Calculated properties

With PET-OMAD-S (machine-learned potential), we obtain for B2 MgAg [Pm-3m] (+1.6% biaxial strain in the (110) plane) a cell volume per atom of 18.0 Å^3/atom. When unstrained MgAg (Pm-3m) is measured, the volume is 17.64 Å³/atom (diffraction).
With DFT (PBEsol), we obtain for RuB3 [P-6m2, No. 187] a total magnetic moment per atom of 0.00 μB per atom.
Calculations on monoclinic CsSnCl3 [P21/c] (anion: Cl, start: crystal) with r2SCAN meta-GGA yield a hydrolysis energy (forming HCl) of 0.62 eV per H₂O.
Calculations on SrZnOsO5 [C2/c] with r2SCAN meta-GGA yield a mass density of 6.63 g/cm^3, an atomisation energy per atom of 5.02 eV atom⁻¹ and a total density of states (TDOS) at E_F of 0.222 per eV per atom.
With r²SCANh, we obtain for Cu4B12S7 [F4132] a computed minimum direct energy gap of 1.28 eV, a mass density of 3.43 g/cm^3 and an E_hull (compound itself excluded from the hull) of 132 meV/atom.
With DFT (PBEsol), we obtain for BGaP2 [P-4m2, No. 115] a mass density of 3.824 g/cm^3, a mean nearest-neighbor separation of 2.103 Å, a lattice parameter along the a axis of 3.472 Å, a lattice constant c of 5.132 Å and a mean distance between the boron site and the 4 closest atoms of 2.041 Å.
Calculations on delafossite CuInO2 with DFT (PBEsol) yield a c33 of 344.8 GPa, a c44 of 17.81 GPa, a ν_VRH of 0.375, a longitudinal wave speed c_L in a polycrystal of 5.373 km s⁻¹, a v_t (polycrystal) of 2.403 km s⁻¹ and a Debye temperature from elastic wave velocities of 338.6 K.
Calculations on Pd2Y3Si3 [Cmcm, No. 63] with r2SCAN meta-GGA yield a transport spin polarization (negative if minority spins dominate) of 0.0 %, a lowest Drude plasma frequency in any crystal direction of 1.57 eV, a largest principal plasma frequency of 3.04 eV, a ρ_0λ of 32.6 10⁻¹⁶ Ω m², a resistivity–mean free path product along the most favorable axis of 25.1 10⁻¹⁶ Ω m² and a resistivity scaling figure of merit ρ_0 × λ (worst axis) of 77.2 10⁻¹⁶ Ω m².
With PET-OMAD-S (machine-learned potential), we obtain for D022 Ni3Ta [I4/mmm, No. 139] a c44 of 131.6 GPa, a ν_VRH of 0.295, a longitudinal wave speed c_L in a polycrystal of 5.428 km s⁻¹, a v_t (polycrystal) of 2.929 km s⁻¹ and a Debye temperature from elastic wave velocities of 426.4 K.
Calculations on Si: silicon with 1 B and 1 Sn added, and 3 Si removed, in charge state −1, structure bf854e with r2SCAN meta-GGA yield a relative energy (starting structure = 0) of -0.36 eV.
With a learned potential, quasi-harmonic to first order, on a structure that the potential relaxed and DFT didn't, we obtain for Ti6AuZn [Fm-3m] an orientationally averaged coefficient of linear thermal expansion α at 300 K from a machine-learned interatomic potential of 9.3 ppm/°C, a mean linear thermal expansion coefficient from 300 to 1000 K predicted by a machine-learning potential of 9.8 ppm/°C, a mean Grüneisen constant at 300 K using a machine-learned force field of 1.46, a thermal pressure coefficient at 300 K from a machine-learning potential of 3.42 MPa/K, a MLIP-predicted coefficient of thermal expansion α_a at 300 K of 9.3 ppm/°C and a coefficient of thermal expansion in the b direction at 300 K calculated with a machine learning interatomic potential of 9.3 ppm/°C.
With phonons alone in r²SCAN, at 300 K, we obtain for RhCa2H4 [I4/mmm, No. 139] an electron MFP at 300 K from r²SCAN of 8.5 nm.
With PBEsol on HSE06 bands with spin–orbit coupling, we obtain for ZnTe [F-43m] an electron mobility (directional average, 300 K) of 1419 cm² V⁻¹ s⁻¹, a mean electron mobility in the plane of strain at 300 K of 1419 cm² V⁻¹ s⁻¹, an out-of-plane electron mobility at 300 K under in-plane strain of 1419 cm² V⁻¹ s⁻¹, a directionally averaged hole mobility at 300 K of 167.5 cm² V⁻¹ s⁻¹, a 300 K average hole mobility in the plane of the applied strain of 167.5 cm² V⁻¹ s⁻¹ and a p-type carrier mobility at 300 K, perpendicular to the plane of applied strain of 167.5 cm² V⁻¹ s⁻¹. In experiments on it, the electron mobility is 340 cm²/(V s) (298 K) and the hole mobility is 100 cm²/(V s) (zinc blende, approximate).
With r²SCAN+rVV10, we obtain for Cu2La [P6/mmm, No. 191] a heat of formation of -0.17 eV atom⁻¹.
Calculations on Al2ZnSe4 [Pmm2, No. 25] (gap: HSE06, wavelength: 589, thickness: 500) with r²SCAN with independent particles and HSE06's gap, at long wavelengths yield an independent-particle refractive index in the long-wavelength limit of 2.39 and a Δn(ω→0) in the IPA of 0.050.
Calculations on rock-salt HfC [Fm-3m] with r2SCAN meta-GGA yield a heat of formation of -1.14 eV atom⁻¹. Experimentally, it has a formation enthalpy of -225.9 kJ/mol, or -1.171 eV/atom (cubic, 298 K).
With r2SCAN meta-GGA, we obtain for Mg2NiCo2Se5 [I-4m2] a heat of formation of -0.71 eV atom⁻¹.
Calculations on Co2NbYGe2Si2 [Immm, No. 71] (wavelength: 633, thickness: 10) with r²SCAN, from the optical spectrum yield a ħω_p (Drude) of 2.68 eV.
With Boltzmann equation in PET-OMAD (on a structure that the potential relaxed and DFT didn't), we obtain for TaAlZn2N4 [I-4, No. 82] (temperature: 300, grain: 20) a MLIP-BTE mean free path Λ_50 at 50% thermal conductivity accumulation at 300 K of 224.3 nm and a mean LTC in 20 nm grains at 300 K from Boltzmann transport calculations using a machine-learned force field of 4.9 W/(m K).
Calculations on HfTl2As2O6 [R-3m, No. 166] with HSE06 hybrid DFT yield a computed minimum direct energy gap of 3.74 eV and a mass density of 7.09 g/cm^3.
Calculations on BiF5 [I4/m, No. 87] with HSE06 hybrid DFT yield an optical permittivity ε_opt of 2.04, a frequency of the lowest Γ-point optical mode of 65 cm⁻¹ and a highest zone-centre vibrational frequency including the LO shift of 647 cm⁻¹.
Calculations on MnFeB [Ima2] with r2SCAN meta-GGA yield a maximum local moment m_max of 2.56 μB, a μ_0M_s of 1.98 T, an absolute DOS spin polarization at E_F of 6 % and an energy of the lowest non-ferromagnetic order relative to the ferromagnetic state of 86 meV per magnetic atom.
Calculations on BPS4 [I-4, No. 82] with MACE-MPA-0 (machine-learned potential) yield a lowest zone-centre optic mode frequency (negative when imaginary) of 114.7 cm⁻¹.
Calculations on Ir2Sn3Se3 [R-3, No. 148] with DFT (PBE) yield a total magnetic moment per atom of 0.00 μB per atom.
With r²SCAN+rVV10, we obtain for NaBeF3 [R-3c] a mass density of 2.49 g/cm^3 and an atomisation energy per atom of 4.81 eV atom⁻¹.
Calculations on ZrTe [P-6m2, No. 187] (-1.2% uniaxial strain along [0001]) with DFT (PBE) yield a cell volume per atom of 24.1 Å^3/atom. Experiment gives unstrained ZrTe (P-6m2) a volume of 23.68 Å³/atom (diffraction).
Calculations on θ-TaN [P-6m2] (at 3 GPa) with PET-MAD-S 1.6 (machine-learned potential) yield a cell volume per atom of 10.6 Å^3/atom. Measurements on TaN (P-6m2) at ambient pressure find a volume of 10.78 Å³/atom (diffraction).
With r²SCAN+rVV10, we obtain for Cd2BaAs2 [P6_3/mmc, No. 194] a DOS effective mass of electrons m_de of 0.13 m₀, a lightest principal electron mass of 0.11 m₀, a maximum directional electron effective mass of 0.14 m₀, a vertical energy gap from the conduction band edge to the next band up of 0.04 eV, a density of states effective mass of holes m_dh of 0.32 m₀ and a hole effective mass in the lightest direction of 0.06 m₀.
With DFT (PBE), we obtain for CsAlO4H4 [P4/n, No. 85] a total magnetic moment per atom of 0.00 μB per atom.
Calculations on MgNi2WN4 [I4/mmm] with r²SCAN linear response, Monte Carlo yield a Néel temperature from linear-response theory of 557 K.
With PBE+D3(BJ), we obtain for a (1 1 0)-oriented surface of Ag2Sr [Imma, No. 74] (8.2 Å film) a computed band gap E_g of 0.00 eV.
With r²SCAN+rVV10, we obtain for La4Zn3Sb8 [P-42m] a mass density of 7.00 g/cm^3, an E_hull (compound itself excluded from the hull) of -3 meV/atom, an atomisation energy per atom of 3.84 eV atom⁻¹ and a total density of states (TDOS) at E_F of 0.22 per eV per atom.